First-principles data

When Ba5(BO3)3F in Pnma is calculated with HSEsol, the computed smallest direct gap is 5.65 eV. In the lab, Ba5(BO3)3F (Pnma) shows an optical gap of 5.42 eV (orthorhombic, Sr5(BO3)3F type, single crystal, 80 K, optical absorption).